Calculated properties

Crystal & Symmetry & experiment & Method & Remark & Result \\
\hline
orthorhombic InSc$_3$B$_4$ & #47 & - & r2SCAN & - & formation energy relative to the convex hull 80 meV atom⁻¹; energy of cohesion 5.64 eV/atom; density of states at the Fermi level 0.36 per eV per atom; γ$_{bare}$ 6.88 mJ/(mol K²); ρ$_{calc}$ 4.72 g/cm3 \\
tetragonal Al$_2$Fe$_9$V & #123 & - & r2SCAN & - & formation energy relative to the convex hull 60 meV atom⁻¹; energy of cohesion 4.59 eV/atom; density of states at the Fermi level 0.42 per eV per atom; γ$_{bare}$ 11.9 mJ/(mol K²); ρ$_{calc}$ 6.97 g/cm3 \\
orthorhombic PtPd$_5$Hf$_2$ & #55 & - & r2SCAN & - & formation energy relative to the convex hull 6 meV atom⁻¹; energy of cohesion 5.79 eV/atom; density of states at the Fermi level 0.11 per eV per atom; γ$_{bare}$ 2.16 mJ/(mol K²); ρ$_{calc}$ 14.22 g/cm3; heat of formation with spin-orbit effects included -0.922 eV/atom \\
MnSiO$_3$ clinopyroxene & - & volume 11.39 Å³/atom (diffraction), density 3.819 g/cm³ (primitive clinopyroxene), bulk modulus 102 GPa (clinopyroxene P21/c); MnSiO3 (α): heat capacity 86.4 J/(mol K) (298 K) & r2SCAN+U & - & volume V at T = 300 K 11.65 A^3/atom; crystal density (300 K) 3.74 g/cm3; static bulk modulus 69 GPa; B(0 K) 67 GPa; B(300 K) 66 GPa; isobaric heat capacity at 300 K 86.0 J/(mol K) \\
tetragonal AlInAu$_2$Ca & #129 & - & r2SCAN & - & formation energy relative to the convex hull 4 meV atom⁻¹; energy of cohesion 3.63 eV/atom; density of states at the Fermi level 0.38 per eV per atom; γ$_{bare}$ 4.50 mJ/(mol K²); ρ$_{calc}$ 8.78 g/cm3; heat of formation with spin-orbit effects included -0.671 eV/atom \\
orthorhombic AlGa$_2$Pt$_5$ & #55 & - & r2SCAN & - & formation energy relative to the convex hull 23 meV atom⁻¹; energy of cohesion 5.42 eV/atom; density of states at the Fermi level 0.27 per eV per atom; γ$_{bare}$ 5.12 mJ/(mol K²); ρ$_{calc}$ 16.05 g/cm3; heat of formation with spin-orbit effects included -0.671 eV/atom \\
amorphous silicon strontium sodium oxide (Sr/(Si+Sr+Na) = 0.24, Na/(Si+Sr+Na) = 0.21) & - & - & r2SCAN+rVV10 & a learned potential made the glass & S$_{vib}$(300 K) 2.25 k_B per atom; phonon zero-point energy 85.0 meV atom⁻¹ \\
triclinic OsCoSr$_2$O$_6$ & #2 & - & r2SCAN+U & - & formation energy relative to the convex hull 0.0 meV atom⁻¹; density of states at the Fermi level 0.15 per eV per atom; γ$_{bare}$ 3.6 mJ/(mol K²); ρ$_{calc}$ 7.03 g/cm3; heat of formation with spin-orbit effects included -2.182 eV/atom \\
Zr2TiTe6 & C2/m & - & r2SCAN+rVV10 & - & formation energy relative to the convex hull 12 meV atom⁻¹; energy of cohesion 4.51 eV/atom; density of states at the Fermi level 0.29 per eV per atom; γ$_{bare}$ 6.21 mJ/(mol K²); ρ$_{calc}$ 6.18 g/cm3; heat of formation with spin-orbit effects included -0.965 eV/atom \\
Sc3N2 & P-3m1 & - & r2SCAN & - & Cv (T = 50 K) 6.0 J/(mol K); Cv (T = 100 K) 32.0 J/(mol K); Cv (T = 200 K) 77.0 J/(mol K); Cv (T = 298 K) 98.5 J/(mol K); Cv (T = 600 K) 117.0 J/(mol K); Cv (T = 1000 K) 122.0 J/(mol K) \\
Pd2AuIn & P4/mmm & - & PET-OMAD-S (machine-learned potential) & - & lowest ω$_{opt}$(Γ) (< 0 if imaginary) 94.17 cm⁻¹; isotropically averaged linear thermal expansion coefficient (TEC) at 300 K 17.02 ppm/K; heat-capacity-weighted average of the mode Grüneisen parameters at 300 K 3.188; C$_P$(T = 300 K) 101.52 J/(mol K); S(298.15 K) 162.16 J/(mol K) \\
Ta2Si & I4/mcm & standard entropy 105.5 J/(mol K) (298 K) & r2SCAN & - & lowest ω$_{opt}$(Γ) (< 0 if imaginary) 108.7 cm⁻¹; isotropically averaged linear thermal expansion coefficient (TEC) at 300 K 5.530 ppm/K; heat-capacity-weighted average of the mode Grüneisen parameters at 300 K 1.621; C$_P$(T = 300 K) 68.46 J/(mol K); S(298.15 K) 88.44 J/(mol K) \\
tetragonal PtCaSi$_3$ & #107 & - & r2SCAN & - & vibrational contribution to the entropy at 50 K 11.0 J/(mol K); vibrational contribution to the entropy at 100 K 40.5 J/(mol K); vibrational contribution to the entropy at 200 K 98.0 J/(mol K); vibrational contribution to the entropy at 298 K 140.5 J/(mol K); vibrational contribution to the entropy at 600 K 222.5 J/(mol K); vibrational contribution to the entropy at 1000 K 285.5 J/(mol K) \\
cubic AlAs & - & linear thermal expansion coefficient 5.2 10⁻⁶/K (300 K), Grüneisen parameter 0.66 (high-temperature value, thermal expansion), heat capacity 46.8 J/(mol K) (300 K, listed as cv), standard entropy 60.2 J/(mol K) (cubic, 298 K) & PET-OMAD-S (machine-learned potential) & - & isotropically averaged linear thermal expansion coefficient (TEC) at 300 K 3.844 ppm/K; heat-capacity-weighted average of the mode Grüneisen parameters at 300 K 0.484; C$_P$(T = 300 K) 44.40 J/(mol K); S(298.15 K) 56.46 J/(mol K) \\
KZrTe2 & R3m & - & r2SCAN+rVV10 & - & formation energy relative to the convex hull 22 meV atom⁻¹; energy of cohesion 4.14 eV/atom; density of states at the Fermi level 0.57 per eV per atom; γ$_{bare}$ 5.32 mJ/(mol K²); ρ$_{calc}$ 5.16 g/cm3; heat of formation with spin-orbit effects included -1.150 eV/atom \\
Ti6BN3 & P21/m & - & r2SCAN & - & formation energy relative to the convex hull 98 meV atom⁻¹; energy of cohesion 6.23 eV/atom; density of states at the Fermi level 0.51 per eV per atom; γ$_{bare}$ 12.0 mJ/(mol K²); ρ$_{calc}$ 4.96 g/cm3 \\